Values from experiment

When Mn4Nb2O9 (P-3c1, 30 atoms per cell, diffraction) is measured, the unit cell volume is 352.1 Å³, or 11.74 Å³ per atom.